DFT results

At the r2SCAN level, Ca2Pd2Si (space group Fdd2) shows a R at λ = 450 nm of 47 %, a R at λ = 550 nm of 55 %, a R at λ = 633 nm of 58 % and a R at λ = 650 nm of 59 %.

According to HSE06, a substitutional N impurity at the O site (next to 1 Fe) in Sr4FeSbO8 (space group Cmmm) (1 out of 16) (remark: not the ground state) has a ΔE_sub of 5.0 eV.

According to r2SCAN, the 119Sn Mössbauer parameters of Ba3Sn2 (space group P4_32_12) has a δ(Sn) relative to CaSnO3 or SnO2 of 1.94 mm/s, a nuclear quadrupole splitting of Sn of -1.28 mm/s, an electric field gradient V_zz at Sn of 15.2 ×10²¹ V/m² and a Sn quadrupolar asymmetry parameter η_Q of 0.24.

At the r2SCAN level, CaLaNi6Pd2B2 (space group P6/mmm) shows an average QTAIM charge of Ca of 1.38 e, an average QTAIM charge of La of 1.45 e, an average QTAIM charge of Ni of -0.17 e, an average QTAIM charge of Pd of -0.59 e and an average QTAIM charge of B of -0.32 e.

According to r2SCAN, CaCu2AgAs2 (space group P-3m1) has a copper 3d occupation number per atom of 9.7, a band center ε_3d − E_F of occupied Cu states of -2.92 eV, a silver 4d occupation number per atom of 9.9, a band center ε_4d − E_F of occupied Ag states of -4.45 eV, an arsenic 4s occupation number per atom of 1.7 and a band center ε_4s − E_F of occupied As states of -11.05 eV.

According to r2SCAN, MgAl2Se4 (space group R-3m) has a formation energy from the elements of -1.1 eV per atom.

At the revTPSS level, Nb5Ge (space group Cmmm) (remark: doubtful: it includes the strain energy of another functional's geometry) shows a formation energy from the elements of -0.2 eV per atom.

According to r2SCANh, SrZnO2 (space group Cmcm) has a theoretical band-gap energy of 3.6 eV. Experimentally, SrZnO2 (Pnma) has a band gap of 3.95 eV (nanostructure, optical absorption edge).

At the r2SCAN level, LaAlSn (space group P-6m2) shows a mean density of states in a window of roughly ±0.2 eV centred on E_F of 0.222 states/eV per atom.

At the r2SCAN+rVV10 level, AgCdBr3 (space group P2_1/m) shows an energy above the hull (EAH) of 30 meV/atom, an E_coh per atom of 2.56 eV per atom and a crystal density of 5.64 g/cm3.

According to r2SCAN, ScFeOs (space group Imma) has an imaginary part of the interband dielectric function at 0.5 eV of 39, an imaginary part of the interband dielectric function at 0.75 eV of 38, an imaginary part of the interband dielectric function at 1 eV of 41, an imaginary part of the interband dielectric function at 1.25 eV of 41, an imaginary part of the interband dielectric function at 1.5 eV of 36 and an imaginary part of the interband dielectric function at 2 eV of 25.

At the r2SCAN level, Sc3CrFe8 (space group R3m) shows an average QTAIM charge of Sc of 1.45 e, an average QTAIM charge of Cr of 0.42 e and an average QTAIM charge of Fe of -0.60 e.